First-principles data

* Y2Te (Pnma): r2SCAN+rVV10 V/N 28.7 Å³/atom
* tetragonal NaCuBi2O2Se2 (#115): MACE-MPA-0 (machine-learned potential) V/N 18.9 Å³/atom
* tetragonal Ti3Ru4 (#139): DFT (PBEsol) V/N 14.2 Å³/atom
* tetragonal ordered Cs0.5Rb0.5SrBi (#99): LAK V/N 51.0 Å³/atom
* orthorhombic Y6Fe2Zn (#71): DFT (r2SCAN) V/N 25.5 Å³/atom
* tetragonal HfNb3Mn4 (#123): DFT (r2SCAN) V/N 14.5 Å³/atom
* monoclinic NbAs2 (#12): PET-MAD-S 1.6 (machine-learned potential) V/N 18.4 Å³/atom; vs experiment: volume = 18.01 Å³/atom (295 K, diffraction)
* orthorhombic Sr2CaPd (#62): DFT (r2SCAN) V/N 36.8 Å³/atom
* Ag3GaSiO5 (P3): DFT (r2SCAN) V/N 19.5 Å³/atom
* In5N3P2 (R3m): hybrid DFT (HSE06) V/N 19.1 Å³/atom
* monoclinic Cs3Sr2PaTe6 (#12): r2SCAN+rVV10 V/N 42.3 Å³/atom
* Ag2CuSbO4 (P1): r2SCAN+rVV10 V/N 13.3 Å³/atom